[DFT (PBEsol)] Na₅K₃S₄ (P4̄3m): average electronic part of the relative permittivity = 3.458, zero-frequency electronic refractive index (directional average) = 1.860, double refraction (ne − no) = 0.000
[DFT (PBE)] ZnMgSe₂ (P3m1), +1% strain along [11̄00], no Poisson relaxation: energy relative to the unstrained structure = 0.527 meV atom⁻¹, uniaxial stress σ (positive in tension) = 0.766 GPa
[DD-r2SCANH with spin-orbit coupling] elpasolite BiNaRb₂F₆: DD-r2SCANH minimum direct gap minus fundamental gap = 0.21 eV
[PET-OMat-S (machine-learned potential)] NbHfCSi (P4/mmm): lowest zone-centre optic mode frequency (negative when imaginary) = -77.67 cm-1
[r2SCAN meta-GGA] Y₂NCl₃ (Ibam): electronic dielectric permittivity εel (r2SCAN meta-GGA) = 4.08
[r2SCAN+U] lithium iron phosphate (Cmcm): volume expansion on Li insertion, relative to the empty host = 9.1 %, average voltage for complete lithium deintercalation = 3.30 V, average Li binding energy = 3.30 eV per atom, average deinsertion voltage Vav (100% of Li removed) = 3.30 V
[r2SCAN+rVV10] Sr(ClO2)2 (Ccce): volumetric mass density = 3.43 g cm⁻³, E_hull (compound itself excluded from the hull) = 279 meV atom⁻¹, cohesive energy = 3.30 eV per atom; vs expt.: Sr(ClO2)2 (phase not stated): density 3.23 g/cm³ (298 K)
[r2SCAN meta-GGA] CdPbF₆ (R3̄): dn_avg/dP = 24.87 10⁻³ per GPa, maximum stress-optic constant C = 19.3 per TPa, highest AO figure of merit for longitudinal acoustic waves = 19.09 10⁻¹⁵ s³/kg
[r2SCAN meta-GGA] RhLiSi₂O₆ (C2/c): volumetric mass density = 4.17 g cm⁻³, E_hull (compound itself excluded from the hull) = 31 meV atom⁻¹, cohesive energy = 5.71 eV per atom
[DFT (PBE)] NbTa₂B₆ (P6/mmm): volumetric mass density = 10.37 g cm⁻³, E_hull (compound itself excluded from the hull) = -2 meV atom⁻¹, cohesive energy = 7.43 eV per atom, D(EF) = 0.33 per eV per atom
[HSE06@PBE] 3C-silicon carbide: computed band gap Eg = 2.26 eV; vs expt.: band gap 2.2 eV (β (cubic, diamond-type))
[r2SCAN meta-GGA] tungsten dinitride (P6̄m2): V/N = 9.5 Å³ per atom; vs expt.: WN2 (R-3m): volume 13.18 Å³/atom (diffraction)
[DFT (PBE)] Ti3Ta5Ru8 (Pm-3m): computed band gap Eg = 0.00 eV
[r2SCAN meta-GGA] RbLiO₄ (I4̄2d): E_f = -0.91 eV per atom
[PET-MAD-S 1.6+D3(BJ) (machine-learned potential)] half-Heusler lithium zinc arsenide, under 16 GPa pressure: mean κ_lat (T = 300 K) = 25.20 W/m·K, average κL at 300 K (isotopically pure) = 26.18 W/m·K
[r2SCAN+rVV10] Sc₂PbO₄ (Cmcm): V/N = 12.8 Å³ per atom
[DFT (PBEsol)] lutetium nickel borocarbide (I4/mmm), S_B, 1 of 10 replaced: substitution energy = 1.08 eV
[GW (G0W0 from PBE)] germanium monosulfide (R3m) (remark: doubtful: the step to a band edge, which was taken from another method's bands, may not hold here): computed lowest direct band-gap energy E_dir = 0.265 eV; vs expt.: GeS (Pnma): smallest direct gap 1.6 eV (single crystal, room-temperature absorption)
[r2SCAN+rVV10] CaLiSi (P6̄m2): volumetric mass density = 1.99 g cm⁻³, cohesive energy = 3.27 eV per atom, D(EF) = 0.103 per eV per atom
[r2SCAN meta-GGA] Hf₄Li₃As₅ (P3̄m1): magnetic moment = 0.00 μB per atom
[PET-MAD-S 1.6 (machine-learned potential)] cubic Laves phase Ir₂Sr: V/N = 19.1 Å³ per atom
[r2SCAN meta-GGA] Pb₂HgPdBa (P4/nmm): volumetric mass density = 9.97 g cm⁻³, cohesive energy = 2.98 eV per atom, D(EF) = 0.38 per eV per atom
[r2SCAN+D4] Sb₂N₂H₆Cl₁₀ (P1): volumetric mass density = 2.51 g cm⁻³
[HSE06 hybrid DFT] Cs3BiF6 (Fm-3m): V/N = 26.3 Å³ per atom
[r2SCAN meta-GGA] TaEuN₂ (R3̄m): volumetric mass density = 11.74 g cm⁻³, E_hull (compound itself excluded from the hull) = 26 meV atom⁻¹, cohesive energy = 6.31 eV per atom, D(EF) = 0.47 per eV per atom
[DFT (PBEsol)] Ga₂Pt₂Ca (I4/mmm), wavelength: 633, thickness: 10: color coordinate b* = 15, CIELAB chroma = 17, flat-surface solar absorptance = 31 %, visible light transmittance of a film 10 nm thick = 43 %, energy width of the hyperbolic regime = 0.00 eV, reflectance contrast between polarisations at 633 nm = 7 points
[PET-OMAD-S (machine-learned potential)] AgPd3 (Pm-3m): S-wave velocity of the polycrystalline material = 1.900 km s⁻¹, ΘD (elastic) = 258.9 K
[r2SCAN meta-GGA] RbP₃O₈ (C2): volumetric mass density = 2.25 g cm⁻³, E_hull (compound itself excluded from the hull) = 5 meV atom⁻¹, cohesive energy = 5.05 eV per atom
[r2SCAN meta-GGA] CaH₂F₂ (Pa3̄): E_f = -2.41 eV per atom
[HSE06 hybrid DFT] Lu₂O₂Te (P3̄m1): computed band gap Eg = 1.05 eV
[r2SCAN meta-GGA] Cu2BeSiS4 (I-42m): computed minimum direct energy gap = 2.00 eV
[EAM (force field)] CsCl-type cobalt aluminide, +2.25% equibiaxial strain in (111): V/N = 13.5 Å³ per atom